Calculated properties

According to PBEsol+DMFT, the Hf-Rh-Ir compound Hf5RhIr4 (space group P4/mmm) (in the unit cell of Hf5RhCo4) has a linear specific heat coefficient γ of 21.46 mJ/(mol K²).
According to r2SCAN, the strontium gallium nitride Sr6GaN5 (space group P63/mcm) has a V(300 K) of 21.14 Å^3/atom, a density at room temperature of 4.36 g/cm^3, a static bulk modulus of 66 GPa, a B(0 K) of 65 GPa, a B(300 K) of 63 GPa and a heat capacity C_p at room temperature of 268 J/(mol K). Measurements on it find a volume of 20.85 Å³/atom (173 K, diffraction).
According to r2SCAN, Ba4YCo3O12 (space group C2/m) has a formation energy relative to the convex hull of 5 meV atom⁻¹, a cohesive energy E_c of 5.35 eV atom⁻¹, a density of states at the Fermi energy of 0.29 per eV per atom, a Sommerfeld constant without mass enhancement of 13.4 mJ/(mol K²) and a volumetric mass density of 6.21 g/cm^3.
According to r2SCAN, WC-type ZrS has a formation energy relative to the convex hull of 0.0 meV atom⁻¹, a cohesive energy E_c of 6.18 eV atom⁻¹, a density of states at the Fermi energy of 0.07 per eV per atom, a Sommerfeld constant without mass enhancement of 0.34 mJ/(mol K²) and a volumetric mass density of 5.72 g/cm^3.
At the r2SCAN+rVV10 level, Pt4InBi12 (space group Im-3) shows a formation energy relative to the convex hull of 65 meV atom⁻¹, a cohesive energy E_c of 3.55 eV atom⁻¹, a density of states at the Fermi energy of 0.44 per eV per atom, a Sommerfeld constant without mass enhancement of 17.5 mJ/(mol K²), a volumetric mass density of 11.7 g/cm^3 and a formation energy with SOC of -0.080 eV atom⁻¹.
At the r2SCAN level, the Hf-Co-In compound Hf3Co8In (space group P3m1) shows a formation energy relative to the convex hull of 44 meV atom⁻¹, a cohesive energy E_c of 5.16 eV atom⁻¹, a density of states at the Fermi energy of 0.95 per eV per atom, a Sommerfeld constant without mass enhancement of 26.9 mJ/(mol K²), a volumetric mass density of 11.36 g/cm^3 and a formation energy with SOC of -0.222 eV atom⁻¹.
At the r2SCAN level, the scandium cobalt tin carbide Sc2Co2Sn2C (space group C2/m) shows a formation energy relative to the convex hull of 105 meV atom⁻¹, a cohesive energy E_c of 4.87 eV atom⁻¹, a density of states at the Fermi energy of 0.62 per eV per atom, a Sommerfeld constant without mass enhancement of 10.22 mJ/(mol K²), a volumetric mass density of 6.51 g/cm^3 and a formation energy with SOC of -0.345 eV atom⁻¹.
According to r2SCAN+rVV10, SrBi2Sb (space group P4/mmm) has a formation energy relative to the convex hull of 89 meV atom⁻¹, a cohesive energy E_c of 2.96 eV atom⁻¹, a density of states at the Fermi energy of 0.46 per eV per atom, a Sommerfeld constant without mass enhancement of 4.36 mJ/(mol K²), a volumetric mass density of 8.49 g/cm^3 and a formation energy with SOC of -0.501 eV atom⁻¹.
According to r2SCAN, the vanadium germanide VGe (space group Cmcm) has a formation energy relative to the convex hull of 95 meV atom⁻¹, a cohesive energy E_c of 4.52 eV atom⁻¹, a density of states at the Fermi energy of 0.42 per eV per atom, a Sommerfeld constant without mass enhancement of 1.96 mJ/(mol K²) and a volumetric mass density of 6.95 g/cm^3.
According to r2SCAN, the Hf-Nb-Mo compound HfNbMo4 (space group Cmmm) has a formation energy relative to the convex hull of 30 meV atom⁻¹, a cohesive energy E_c of 6.00 eV atom⁻¹, a density of states at the Fermi energy of 0.48 per eV per atom, a Sommerfeld constant without mass enhancement of 6.72 mJ/(mol K²), a volumetric mass density of 10.81 g/cm^3 and a formation energy with SOC of -0.113 eV atom⁻¹.
At the r2SCAN level, the Mn-Ga compound MnGa2 (space group P4/mmm) shows a heat capacity at constant volume (50 K) of 19.8 J/(mol K), a heat capacity at constant volume (100 K) of 45.3 J/(mol K), a heat capacity at constant volume (200 K) of 64.5 J/(mol K), a heat capacity at constant volume (298 K) of 69.9 J/(mol K), a heat capacity at constant volume (600 K) of 73.5 J/(mol K) and a heat capacity at constant volume (1000 K) of 74.4 J/(mol K).
According to r2SCAN, Zr3Cu2Au (space group P4mm) has a formation energy relative to the convex hull of 71 meV atom⁻¹, a cohesive energy E_c of 4.96 eV atom⁻¹, a density of states at the Fermi energy of 0.61 per eV per atom, a Sommerfeld constant without mass enhancement of 8.64 mJ/(mol K²), a volumetric mass density of 9.05 g/cm^3 and a formation energy with SOC of -0.258 eV atom⁻¹.
According to r2SCAN, the Mg-Ag compound Mg7Ag (space group Fm-3m) has a formation energy relative to the convex hull of 62 meV atom⁻¹, a cohesive energy E_c of 1.86 eV atom⁻¹, a density of states at the Fermi energy of 0.46 per eV per atom, a Sommerfeld constant without mass enhancement of 8.72 mJ/(mol K²) and a volumetric mass density of 2.71 g/cm^3.
At the r2SCAN level, Zr3Cu2Al7 (space group R-3m) shows a formation energy relative to the convex hull of 39 meV atom⁻¹, a cohesive energy E_c of 4.66 eV atom⁻¹, a density of states at the Fermi energy of 0.31 per eV per atom, a Sommerfeld constant without mass enhancement of 8.9 mJ/(mol K²) and a volumetric mass density of 4.98 g/cm^3.
At the a learned potential, harmonic, on a structure that the potential relaxed and DFT didn't level, NSOF7 (space group P1) shows a MLIP ratio of the top to the bottom of the first phonon gap (1 if gapless) of 1.48, an E_ZP (ML potential) of 81.9 meV atom⁻¹ and a vibrational entropy at 298 K by a learned potential of 284 J/(mol K).
According to r2SCAN+rVV10, the cesium thallium chloride Cs3Tl2Cl9 (space group R-3c) has a heat capacity at constant volume (50 K) of 181 J/(mol K), a heat capacity at constant volume (100 K) of 270 J/(mol K), a heat capacity at constant volume (200 K) of 323 J/(mol K), a heat capacity at constant volume (298 K) of 337 J/(mol K), a heat capacity at constant volume (600 K) of 346 J/(mol K) and a heat capacity at constant volume (1000 K) of 349 J/(mol K).
According to PBEsol+DMFT, V12Ga2NiPd (space group Fm-3) has a linear specific heat coefficient γ of 119.30 mJ/(mol K²).
At the r2SCAN level, Chevrel-phase Mo6AgS8 shows a formation energy relative to the convex hull of 31 meV atom⁻¹, a cohesive energy E_c of 4.77 eV atom⁻¹, a density of states at the Fermi energy of 0.53 per eV per atom, a Sommerfeld constant without mass enhancement of 18.6 mJ/(mol K²) and a volumetric mass density of 5.69 g/cm^3. Experimentally, it has a Sommerfeld coefficient of 41 mJ/(mol K²) (Chevrel phase, single crystal, normal state at 60 kOe, extrapolated to 0 K, thermal relaxation calorimetry).
At the PBEsol level, In3PAsSb (space group Cm) shows a lowest zone-center optical phonon frequency (negative if imaginary) of 43.47 cm-1, an average linear CTE at room temperature of 4.435 ppm/°C, a mode-averaged Grüneisen parameter at room temperature of 0.532, a C_p at room temperature of 141.78 J/(mol K) and a 298.15 K entropy of 234.72 J/(mol K).
According to r2SCAN+rVV10, α-SnO has a formation energy relative to the convex hull of 39 meV atom⁻¹, a cohesive energy E_c of 4.58 eV atom⁻¹, a density of states at the Fermi energy of 0.019 per eV per atom, a Sommerfeld constant without mass enhancement of 0.08 mJ/(mol K²), a volumetric mass density of 6.52 g/cm^3 and a formation energy with SOC of -1.414 eV atom⁻¹. When it is measured, the cohesive energy is 833 kJ/mol (heats of formation), the density is 6.4 g/cm³ (tetragonal, PbO (red) type, X-ray) and the formation enthalpy is -69.1 kcal/mol (298 K).
According to PBEsol+DMFT, the Rh-Ni-Au compound RhNi6Au (space group P4/mmm) has a linear specific heat coefficient γ of 74.320 mJ/(mol K²).
At the r2SCAN level, the Yb-Au-Al compound YbAuAl (space group Pnma) shows a formation energy relative to the convex hull of 0.0 meV atom⁻¹, a cohesive energy E_c of 3.83 eV atom⁻¹, a density of states at the Fermi energy of 0.76 per eV per atom, a Sommerfeld constant without mass enhancement of 5.34 mJ/(mol K²), a volumetric mass density of 10.66 g/cm^3 and a formation energy with SOC of -0.864 eV atom⁻¹.
According to PBEsol+DMFT, the hafnium nickel antimonide Hf4NiSb (space group P4/mcc) has a linear specific heat coefficient γ of 12.984 mJ/(mol K²).
At the r2SCAN level, the Hf-Ni-Zn compound HfNi4Zn8 (space group I4/mmm) shows a formation energy relative to the convex hull of 26 meV atom⁻¹, a cohesive energy E_c of 3.07 eV atom⁻¹, a density of states at the Fermi energy of 0.49 per eV per atom, a Sommerfeld constant without mass enhancement of 14.8 mJ/(mol K²), a volumetric mass density of 9.06 g/cm^3 and a formation energy with SOC of -0.245 eV atom⁻¹.
According to r2SCAN, Ru2RhAl3 (space group P4/mmm) has a formation energy relative to the convex hull of 13 meV atom⁻¹, a cohesive energy E_c of 5.69 eV atom⁻¹, a density of states at the Fermi energy of 0.61 per eV per atom, a Sommerfeld constant without mass enhancement of 8.58 mJ/(mol K²) and a volumetric mass density of 8.07 g/cm^3.
According to r2SCAN, the Ru-Al compound RuAl2 (space group I4/mmm) has a lowest zone-center optical phonon frequency (negative if imaginary) of 259.5 cm-1, an average linear CTE at room temperature of 7.540 ppm/°C, a CTE perpendicular to c at room temperature of 6.350 ppm/°C, a linear thermal expansivity along c at room temperature of 9.920 ppm/°C, a mode-averaged Grüneisen parameter at room temperature of 1.621 and a C_p at room temperature of 64.71 J/(mol K). As measured, RuAl2 (orthorhombic TiSi2 type, Fddd) has a heat capacity of 62.01 J/(mol K) (ceramic, 300 K, laser flash).
According to r2SCAN, the Sc-Mn compound Sc2Mn (space group I4/mmm) has a formation energy relative to the convex hull of 49 meV atom⁻¹, a cohesive energy E_c of 3.78 eV atom⁻¹, a density of states at the Fermi energy of 0.91 per eV per atom, a Sommerfeld constant without mass enhancement of 6.42 mJ/(mol K²) and a volumetric mass density of 3.74 g/cm^3.
According to r2SCAN+U, YNiO3 (space group P63cm) has a formation energy relative to the convex hull of 126 meV atom⁻¹, a density of states at the Fermi energy of 0.04 per eV per atom, a Sommerfeld constant without mass enhancement of 0.50 mJ/(mol K²) and a volumetric mass density of 5.35 g/cm^3.
According to PBEsol+DMFT, the chromium nitride Cr6N (space group P-31m) has a linear specific heat coefficient γ of 24.759 mJ/(mol K²).
According to r2SCAN+rVV10, C12H10MnN4O10 (space group C2/c) has a vibrational entropy at 50 K of 37 J/(mol K), a vibrational entropy at 100 K of 122 J/(mol K), a vibrational entropy at 200 K of 285 J/(mol K), a vibrational entropy at 298 K of 422 J/(mol K), a vibrational entropy at 600 K of 773 J/(mol K) and a vibrational entropy at 1000 K of 1128 J/(mol K).
At the r2SCAN level, Heusler MnPd2Sb shows a formation energy relative to the convex hull of 40 meV atom⁻¹, a cohesive energy E_c of 3.94 eV atom⁻¹, a density of states at the Fermi energy of 0.32 per eV per atom, a Sommerfeld constant without mass enhancement of 3.08 mJ/(mol K²), a volumetric mass density of 9.69 g/cm^3 and a formation energy with SOC of -0.438 eV atom⁻¹.
At the r2SCAN+rVV10 level, ZnTe5 (space group Cmmm) shows a formation energy relative to the convex hull of 131 meV atom⁻¹, a cohesive energy E_c of 2.41 eV atom⁻¹, a density of states at the Fermi energy of 0.37 per eV per atom, a Sommerfeld constant without mass enhancement of 5.28 mJ/(mol K²), a volumetric mass density of 6.54 g/cm^3 and a formation energy with SOC of -0.045 eV atom⁻¹.